DFT results

Q: What does LDA give for Li2AgInCl6 (space group R3) (remark: doubtful: it includes the strain energy of another functional's geometry)?
A: The formation energy from the elements is -1.42 eV/atom.

Task: estimate the r2SCAN+SOC result for V2Rh3 (space group Immm).
Answer: formation energy from the elements -0.38 eV/atom

Task: estimate the r2SCAN+U result for Ca3Fe3(AsO4)4 (space group P21/c).
Answer: formation energy from the elements -2.06 eV/atom

Q: What does r2SCAN+rVV10 give for C8H6N2O5W (space group P-1)?
A: The formation energy from the elements is -0.41 eV/atom.

Q: What does GGA-PBEsol give for GaInB3As5 (space group Cm)?
A: The formation energy from the elements is 0.06 eV/atom.

Q: What does MS-PBEl give for BaLaFeO4 (space group I4mm) (remark: doubtful: it includes the strain energy of another functional's geometry)?
A: The formation energy from the elements is -2.46 eV/atom.

Q: What does r²SCAN give for MgZrCuAu (space group F-43m)?
A: The formation energy from the elements is -0.42 eV/atom.

Task: estimate the r²SCAN result for Zr2Ni7 (space group C2/m).
Answer: formation energy from the elements -0.40 eV/atom
Experimentally, it has a formation enthalpy of -365.4 kJ/mol (298 K, direct synthesis calorimetry).

Task: estimate the r²SCAN result for Y3MgRh2 (space group Ibam).
Answer: formation energy from the elements -0.58 eV/atom

Q: What does r²SCAN give for CaZnMo2O8 (space group I-4)?
A: The formation energy from the elements is -2.30 eV/atom.

Task: estimate the r²SCAN result for a configurationally random alloy of RhIn1−xGax (x = 0.5) (space group Pm-3m) (remark: The cell didn't keep the structure that is given, since it was strained by 4%, so its values are those of a distorted form).
Answer: formation energy from the elements -0.58 eV/atom

Q: What does GGA-PBEsol give for Sr2TlInCl2Br4 (space group Pm)?
A: The formation energy from the elements is -1.76 eV/atom.

Task: estimate the GGA-PBEsol result for CaLa2PbO6 (space group R-3).
Answer: formation energy from the elements -2.66 eV/atom

Q: What does r2SCAN+rVV10 give for a configurationally random alloy of PbxSc1−xSe (x = 0.233) (space group Imm2) (remark: The cell didn't keep the structure that is given, since its atoms moved up to 3.8 Å from their sites and it was strained by 18%, so its values are those of a distorted form)?
A: The formation energy from the elements is -1.56 eV/atom.

Task: estimate the r²SCAN result for HfV2Co (space group P4mm).
Answer: formation energy from the elements -0.15 eV/atom

Q: What does r2SCAN+rVV10 give for Tl2PbSnCl6 (space group P21/c)?
A: The formation energy from the elements is -1.26 eV/atom.

Q: What does r²SCAN give for NbPd12Sn3 (space group P4/mmm)?
A: The formation energy from the elements is -0.48 eV/atom.

Task: estimate the r²SCAN result for V3Ru4Ge (space group R-3m).
Answer: formation energy from the elements -0.37 eV/atom

Q: What does SCAN give for TaPt3 (space group P21/m)?
A: The formation energy from the elements is -0.84 eV/atom.

Q: What does PET-OMat-S (machine-learned potential) give for Pb4CdSe2Te3 (space group R3m)?
A: The formation energy from the elements is -0.34 eV/atom.

Task: estimate the r2SCAN+rVV10 result for Rb2ThI4Cl2 (space group C2/m).
Answer: formation energy from the elements -1.88 eV/atom

Task: estimate the r²SCAN result for CaEuReH6 (space group F-43m).
Answer: formation energy from the elements -0.52 eV/atom

Q: What does HSE give for Ca8N2P2TeSe (space group Amm2)?
A: The formation energy from the elements is -1.33 eV/atom.

Task: estimate the r²SCAN result for BaSrCu2Ga2 (space group P-3m1).
Answer: formation energy from the elements -0.25 eV/atom

Q: What does r²SCAN give for SrBeGe2O6 (space group C2/c)?
A: The formation energy from the elements is -2.35 eV/atom.

Task: estimate the MS-PBEl result for TiSiO4 (space group I-4m2).
Answer: formation energy from the elements -2.74 eV/atom

Task: estimate the r²SCAN result for Ti2Ag5B2 (space group P-3m1).
Answer: formation energy from the elements -0.35 eV/atom

Q: What does HSE give for La2Ir3Ge (space group R-3m)?
A: The formation energy from the elements is -0.85 eV/atom.

Q: What does MS2 give for KH2PO3Te (space group Cm) (remark: doubtful: it includes the strain energy of another functional's geometry)?
A: The formation energy from the elements is -1.33 eV/atom.

Task: estimate the r2SCAN+U result for Sr7Cu8FeO16 (space group Fmm2).
Answer: formation energy from the elements -1.83 eV/atom

Task: estimate the LDA result for CoPt2Cu3 (space group Cmcm) (remark: doubtful: it includes the strain energy of another functional's geometry).
Answer: formation energy from the elements -0.01 eV/atom

Task: estimate the r2SCAN+U+rVV10 result for Cu2PdF8 (space group C2/m).
Answer: formation energy from the elements -1.60 eV/atom